Simulation summary

GaAs–a-MgO₀.₈₆N₀.₁ interface by r²SCAN with hybrid band edges (remark: a learned potential made the glass; this method failed its lab check) → electron barrier 1.201 eV, hole barrier 1.752 eV
CsTmSiS₄ [P2₁2₁2₁, No. 19], at 300 K by r²SCAN+rVV10 → median free path (heat carriers) 12 nm, median speed (heat carriers) 1.5 km/s, median lifetime (heat carriers) 8.2 ps
epsilon-Ag2V4O11 [C2/m] by r2SCAN meta-GGA → thermal expansion at 300 K (a) 29.0 ppm/K, thermal expansion at 300 K (b) -3.0 ppm/K, thermal expansion at 300 K (c) 36.0 ppm/K
ordered inverse spinel Zn₂TiO₄ by r2SCAN meta-GGA → strongest Raman line 712 cm-1, strongest Raman line percent of area 24, strongest Raman line efficiency 310 ×10⁻⁹ per cm per sr, total Raman efficiency 1300 ×10⁻⁹ per cm per sr, mean electronic permittivity 4.85
Ba₃Bi₂O₈ [R3̄m, No. 166] by r2SCAN meta-GGA → magnetic moment 0.00 μB per atom
Sn₂(PO₄)Cl [Ama2, No. 40] by r²SCAN+rVV10 → density 4.41 g/cm³, energy above competing phases -14 meV/atom, cohesive energy 4.79 eV/atom
MnScInBr6 [P312] by r²SCAN+U+rVV10 shifted to the HSE06 gap → refractive index at 589 nm (across c) 2.12, refractive index at 589 nm (along c) 2.14
HfNb₄MoN₆ [R3, No. 146] by DFT (PBEsol) → density of states within about 0.4 eV of the Fermi level 0.221 states/eV per atom, shear modulus (Hill average) 204.3 GPa, Young's modulus (Hill average) 509.6 GPa, elastic constant C11 599.5 GPa, elastic constant C12 222.9 GPa, elastic constant C13 182.1 GPa
NaAuSe2 [P21/c] by r2SCAN meta-GGA → bulk modulus 29 GPa
MgGeTeO₆ [P3̄1c, No. 163], Co atom occupying a Mg lattice site (CoMg) by DD-RSH-CAM → transition level above valence band (+2/+1) 0.40 eV, transition level below conduction band (+2/+1) 6.18 eV, transition level above valence band (+1/0) 2.00 eV, transition level below conduction band (+1/0) 4.59 eV
Y₄Fe₇Ge₆ [Im3̄m, No. 229] by r2SCAN meta-GGA (remark: metallic, and in good metals electrons carry most of the heat) → bulk over shear modulus 1.44, longitudinal sound speed 5.17 km/s, transverse sound speed 3.11 km/s, mean sound speed 3.44 km/s, Debye temperature 398 K, minimum lattice thermal conductivity 0.96 W/(m K)
Ca₃Fe₇Si₆O₂₄ [P1, No. 1] by r²SCAN+U → formation energy -2.60 eV per atom
Y₃O₄Br [Cmcm, No. 63], Se atom occupying a Br lattice site (SeBr) by r²SCAN with HSE06 band edges → emission width at 300 K (electron capture at charge 0) 0.50 eV
CrN [P6₃/mmc, No. 194] by r2SCAN meta-GGA → electrons per atom (filled shells, Cr 3d) 4.4, band centre from the valence band top (filled shells, Cr 3d) -2.61 eV, electrons per atom (filled shells, N 2p) 4.2, band centre from the valence band top (filled shells, N 2p) -4.23 eV
CuInCr₄Se₈ [F4̄3m, No. 216] by r2SCAN meta-GGA (remark: without LO-TO splitting) → highest zone-center phonon 292 cm⁻¹
alpha-quartz GeO₂, Y–N complex (YGe–NO) by PBE0 (remark: N_O–Y_Ge can rearrange into a lower defect; the host may rearrange around N_O–Y_Ge(+1)) → transition level above valence band (+1/0) 3.40 eV
BaAl₂ZrO₆ [P2₁/c, No. 14] by DFT (PBEsol) → bulk modulus 127 GPa
cubic GaP by r2SCAN meta-GGA → longitudinal speed of sound 6.31 km/s; vs experiment: longitudinal speed of sound = 6.32 km/s (298 K)
TlInCl₂ [Amm2, No. 38] by r²SCAN+rVV10 → electron mass (along b) 0.34 m_e, electron mass (along a) 0.35 m_e, electron mass (along c) 0.43 m_e
Fe₃Pt₂ [Fdd2, No. 43] by r²SCAN with spin–orbit coupling → spin magnetisation 1.71 T
Sr₃RuC₄(010) surface [C2/m, No. 12], 9.4 Å film by DFT (PBEsol) → work function 3.35 eV
KDyW2O8 [C2/c] by r2SCAN meta-GGA → electron density of states mass 6.4 m_e, effective density of conduction states at 300 K 4e+20 per cm³, distance to the next conduction band 0.14 eV, hole mass 5.5 m_e, hole density of states mass 10 m_e, effective density of valence states at 300 K 8.1e+20 per cm³
TbMnO3 [Pnma] by DFT-LDA → volume 10.6 Å³ per atom; vs experiment: volume = 11.49 Å³/atom (diffraction)
CaCu₆Al₆ [Immm, No. 71] by r2SCAN meta-GGA → reflectance (450 nm) 58 %, reflectance (550 nm) 58 %, reflectance (633 nm) 59 %, reflectance (650 nm) 60 %